1. Co2PdGa3 in P4/mmm: r²SCAN partial DOS of Co 3d states at E_F per eV and Co atom 0.54, partial DOS of Pd 4d states at E_F per eV and Pd atom 0.22, partial DOS of Ga 4s states at E_F per eV and Ga atom 0.030, partial DOS of Ga 4p states at E_F per eV and Ga atom 0.19
2. Ta2Nb5Mo4 in C2/m: r²SCAN reflectance at a wavelength of 450 nm 57 %, reflectance at a wavelength of 550 nm 58 %, reflectance at a wavelength of 633 nm 60 %, reflectance at a wavelength of 650 nm 60 %
3. LaIrC in P42/mmc: r²SCAN 2p orbital population per C atom (occupied states) 3.3, E_F-referenced center of mass of the occupied C 2p partial DOS -3.54 eV
4. LaAu(CO3)2 in C2/c: HSE06 high-frequency dielectric constant ε_∞ 3.01, index of refraction 1.74, optical anisotropy Δn 0.145, below-gap reflectance 0.072, electronic polarisability 13.9 Å³ per formula unit
5. hexagonal cadmium sulfide (0001)A on top of antimony telluride (0001): r2SCAN+rVV10 work per unit area to separate the interface into two free surfaces 0.176 J/m², shortest interatomic distance across the interface 2.44 Å, interfacial dipole shift 0.304 eV
6. Ni5Te in P-62m: r²SCAN V_zz at the Te nucleus 1.74 ×10²¹ V/m², tellurium electric field gradient (EFG) asymmetry parameter 0.00
7. CuC2O2N2H10Cl2 in P-1: r2SCAN+rVV10 average volume of nitrogen atoms by Bader partitioning 10.4 Å³, average volume of hydrogen atoms by Bader partitioning 4.6 Å³, average volume of copper atoms by Bader partitioning 10.7 Å³, average volume of carbon atoms by Bader partitioning 8.7 Å³, average volume of oxygen atoms by Bader partitioning 12.0 Å³, average volume of chlorine atoms by Bader partitioning 28.0 Å³
8. AsPO5 in C2/c, holes: r2SCAN with spin–orbit coupling Seebeck coefficient (1e+18 cm⁻³ doping, 600 K) 818 uV/K, Seebeck coefficient (1e+19 cm⁻³ doping, 600 K) 619 uV/K, Seebeck coefficient (1e+20 cm⁻³ doping, 600 K) 422 uV/K, Seebeck coefficient (1e+21 cm⁻³ doping, 600 K) 229 uV/K
9. cubic cadmium(II) telluride, uniaxial strain ε = -1.6% along [110]: HSE06 (remark: without LO-TO splitting) highest Γ-point phonon frequency 138 cm-1 [expt.: unstrained CdTe (F-43m): highest zone-centre phonon 141 cm⁻¹ (Raman scattering)]
10. MgZr2Zn in P4/mmm: HSE06 (remark: doubtful) ⟨v_F⟩ 3.952 10⁵ m/s
11. CuPdO2 in Pmna, at 300 K: r²SCAN heat-carrier mean free path (median) 170 nm, median phonon group velocity (heat-carrying modes) 3.1 km/s, median lifetime of heat-carrying phonons 52 ps
12. BaScS2F in P4/mmm, absolute temperature 600 K: r²SCAN cubic-to-harmonic force ratio in percent at classical thermal displacements 25, percentage contribution of four-phonon processes to the scattering of heat-carrying phonons 15, coherences' conductivity κ_C as a percentage of total lattice thermal conductivity 14
13. Li4SrN2 in I41/amd, absolute temperature 600 K: r²SCAN phonon frequency below which 50% of the heat is carried for a grain size of 100 nm 159 cm-1, phonon frequency below which 90% of the heat is carried for a grain size of 100 nm 438 cm-1
14. HfSnSe in P4/nmm: PET-OMAD-S (machine-learned potential) bulk modulus 105 GPa
15. I-copper tungsten sulfide, vacancy on the copper sublattice: r2SCAN+rVV10 with HSE06 band edges unpaired electron number in the q = 0 state 1, unpaired electron number in the q = -1 state 0.00
16. C21H18Si in P-1: r2SCAN+rVV10 hull distance 211 meV/atom, energy of cohesion 5.17 eV per atom, crystallographic density D_x 1.27 g/cc